At the r²SCAN level, chalcopyrite silver aluminum telluride shows a κL along a at 300 K (BTE, r2SCAN) of 1.67 W/m·K, a lattice contribution to the thermal conductivity along b at 300 K (Boltzmann transport, r2SCAN meta-GGA) of 1.67 W/m·K, a r2SCAN BTE lattice thermal conductivity along c at 300 K of 1.57 W/m·K, a κ-weighted median phonon MFP (r2SCAN, BTE, 300 K) of 68.7 nm, a r2SCAN-BTE orientationally averaged lattice thermal conductivity at 300 K in the isotopically pure limit of 1.65 W/m·K and a four-phonon contribution to the total scattering rate of heat-carrying phonons at 300 K (BTE, r2SCAN) of 23.7 %.
At the r²SCAN level, Sc2NiPt (P4/mmm) shows a N(EF) with SOC of 0.61 per eV per atom and a spin-orbit-corrected cohesive energy E_coh of 5.31 eV per atom.
At the r2SCAN+rVV10 with HSE06 band edges level, Fd-3m HfMo2(110) on F-43m CdS(110) (remark: this method failed a lab check: a barrier's change between two metals on one substrate) shows a φBn of -0.101 eV and a φBp of 2.21 eV.
At the r2SCAN+U level, ScIn2VO6 (R3) (at 600 K) shows a phonon thermal conductivity (κph) of 3.3 W/m·K, a phonon thermal conductivity of the isotopically pure crystal of 3.3 W/m·K, a lattice thermal conductivity κL for 100 nm grains of 2.7 W/m·K, a lattice thermal diffusivity (D_lat) of 1.0 mm²/s, a constant-volume heat capacity of 3.29 MJ/(m³ K) and a heat-capacity-weighted anharmonic phonon linewidth as a percentage of frequency of 5.9.
According to r²SCAN, Sc4MgRhGa2 (R-3m) has a n(Sc 3d) per atom summed over filled states of 1.9, a barycentre of the filled part of the Sc 3d band referenced to the Fermi energy of -1.90 eV, a n(Rh 4d) per atom summed over filled states of 8.4, a barycentre of the filled part of the Rh 4d band referenced to the Fermi energy of -2.81 eV, a n(Ga 4s) per atom summed over filled states of 1.3 and a barycentre of the filled part of the Ga 4s band referenced to the Fermi energy of -6.71 eV.
According to r²SCAN, Sc₃Ni₂Cu intermetallic (P4/mmm) has a wavelength of the reflectance dip of 570 nm and a dip reflectance of 33 %.
According to r²SCAN, Ca4HfTa3N8 (R-3m) has a spectral width of the hyperbolic regime of 0.26 eV and an average interband dielectric loss factor ε″ over the 800–2500 nm band of 3.0.
According to r²SCAN, Ba2Sn3O8 (C2/m) (at 300 K) has a lattice thermal conductivity along the a axis within a single 100 nm grain of 3.1 W/m·K, a lattice thermal conductivity κL of an individual 100 nm crystallite along the b axis of 4.0 W/m·K and a single-grain lattice thermal conductivity κl (c axis, 100 nm grain) of 4.7 W/m·K.
According to PET-OMat-S+D3(BJ) (machine-learned potential), silver gold sulfide (AgAuS) (P2₁/m) has a V/N of 21.8 Å^3/atom.
At the r²SCAN level, the (001) surface plane of yttrium cobalt phosphide (YCo₃P₂) (Pmmn) (Y-terminated, with 2 Co beneath) shows a surface energy σ of 1.78 J m-2.
According to r2SCAN+rVV10, tungstenite (tungsten disulfide) (P6₃/mmc) (temp. 300 K) has a phonon frequency at which cumulative κ_lat reaches 50% of the total of 106 1/cm and a phonon frequency at which cumulative κ_lat reaches 90% of the total of 143 1/cm.
According to r2SCAN with HSE06 band edges, a vanadium-site vacancy in calcium zirconium vanadium oxide (CaZrV₂O₈) (I4̄m2) (2b position, fractional coordinates 0, 0, 0.5, optimal growth conditions for forming the defect) has a formation energy with the Fermi level at midgap of 6.06 eV.
At the r²SCAN level, KTl(CN)₄ (potassium tetracyanothallate(III)) (I4₁/a) shows a B0 of 10 GPa.
According to r²SCAN, Ba₂LaAsO₆ (Fm3̄m) has a bandgap (r2SCAN, SOC not included) of 4.53 eV.
According to r2SCAN+rVV10 with HSE06 band edges, Pt vacancy in 1T-PtS2 (P-3m1) (in the growth that favours it most) has a defect formation energy at the valence band maximum (q = +2) of 2.78 eV, a defect formation energy at the valence band maximum (q = +1) of 3.19 eV, a defect formation energy at the valence band maximum (q = 0) of 2.92 eV, a defect formation energy at the valence band maximum (q = -1) of 3.76 eV, a defect formation energy at the valence band maximum (q = -2) of 4.60 eV and a defect formation energy at the valence band maximum (q = -3) of 5.83 eV.
According to r²SCAN, lithium scandium sulfide (LiScS₂) (R3̄m) has a rigidity modulus of 39 GPa and an elastic modulus (E) of 97 GPa.
At the r2SCAN+U level, rutile nickel fluoride shows a n(Ni 3d) per atom summed over filled states of 8.1, a centroid of the occupied Ni 3d PDOS (E_VBM = 0) of -1.72 eV, a n(F 2p) per atom summed over filled states of 5.7 and a centroid of the occupied F 2p PDOS (E_VBM = 0) of -3.36 eV.
According to r²SCAN, Ca₈Ir₂Sn intermetallic (C2) has a single-crystal elastic constant C44 of 19.4 GPa, a single-crystal elastic constant C55 of 14.7 GPa, a single-crystal elastic constant C66 of 8.0 GPa, a single-crystal elastic constant C15 of 8.3 GPa, a single-crystal elastic constant C25 of 3.7 GPa and a single-crystal elastic constant C35 of -0.4 GPa.
At the r2SCAN with HSE06 band edges level, lanthanum replacing strontium in SrZn₂(AsO₄)₂ (P2₁/c) (at the allowed chemical potentials that minimize its formation energy) shows a defect formation energy at the valence band maximum (q = +1) of -2.51 eV and a defect formation energy at the valence band maximum (q = -1) of 5.70 eV.
At the r2SCAN+rVV10 with HSE06 band edges level, C (0001) (P6₃/mmc)/AgCd₂GaS₄ (100) (Pmn2₁) (remark: this method failed a lab check: a barrier's change between two metals on one substrate) shows a φBn of 0.39 eV and a φBp of 1.84 eV.
At the r2SCAN+rVV10 level, NbRu (111) (P4/mmm) deposited on SrCN₂ (011̄2) (R3̄m) shows a smallest cross-interface atomic separation of 2.15 Å.
At the r²SCAN level, ZnSc3N2 (P63/mmc) shows a plasma energy (minimum over polarisation directions) of 1.57 eV, an intermediate-to-maximum principal plasma frequency ratio of 1, a solar absorption efficiency of a flat surface of 50 %, a T_vis (daylight, 10 nm thick film) of 55 %, a quasi-static Q_LSPR (−ε1/ε2) at 633 nm of 0.27 and a reflectivity at 633 nm of 49 %.
At the r²SCAN level, ordered AgCd₀.₅Zn₀.₅F₄ (P1̄) shows a shortest Zn–F bond length of 1.97 Å, a shortest Ag–F bond length of 2.08 Å and a shortest Cd–F bond length of 2.17 Å.
According to HLE17, a nanosheet of C₃NH₅Br (P1̄) (2-layer slab) has a computed min. direct gap of 3.963 eV.
At the MACE-MPA-0 (machine-learned potential) level, zirconium aluminum phosphide (Zr₆Al₂P) (P6̄2m) shows a GH of 50.12 GPa, a Young's modulus (Voigt–Reuss–Hill average) of 129.7 GPa, a C11 of 175.8 GPa, a C12 of 71.02 GPa, a C13 of 84.06 GPa and a C33 of 123.7 GPa.
According to r²SCAN, SrYGa2 (P4/mmm) has an E_form of -0.53 eV per atom.
According to r²SCAN, Na2LiTaS4 (P-42m) has a min. optical phonon freq. at Γ (imag. as negative) of 42.99 1/cm.
At the r2SCAN+U level, Ag₂Mn₂Fe(PO₄)₃ (C2) shows a stabilisation energy of spiral magnetic order with respect to the lowest-energy collinear order of 0.4 meV per magnetic atom.
According to r²SCAN, a neutral Sc vacancy in Sc4SbSe2 (Cmcm) (site 4a at 0 0 0, Sc-rich) (remark: Another defect let the crystal relax to a form that is 6 meV per atom lower, so the crystal may be unstable, though in a metal so small a gain may come from the sampling of k-points) has an unrelaxed defect formation energy of 0.94 eV and a net magnetic moment change Δμ of 0.0 Bohr magnetons.
At the MACE-MPA-0 (machine-learned potential) level, strontium platinum phosphide (SrPt₃P) (I4mm) shows a C44 of 39.74 GPa, an isotropic Poisson ratio (VRH) of 0.366, a polycrystalline longitudinal sound velocity of 3.661 km s⁻¹, a transverse sound velocity vt of the polycrystalline aggregate of 1.684 km s⁻¹ and a Debye characteristic temperature from elastic data of 213.0 K. Measurements on SrPt3P (tetragonal distorted antiperovskite (antipolar), P4/nmm) find a Debye temperature of 190 K (ceramic, calorimetric, specific heat in 9 T field).
At the rVV10 level, C6Br4O6Ru2 (C2/m) shows a min. optical phonon freq. at Γ (imag. as negative) of 30.72 1/cm.
According to r²SCAN, Li6NBr3 (P21/c) has a rigidity modulus of 12.7 GPa, an elastic modulus (E) of 32.7 GPa, a Poisson coefficient of 0.29, a density ρ of 2.77 g/cc, a B of 25.2 GPa and an AU of 1.6.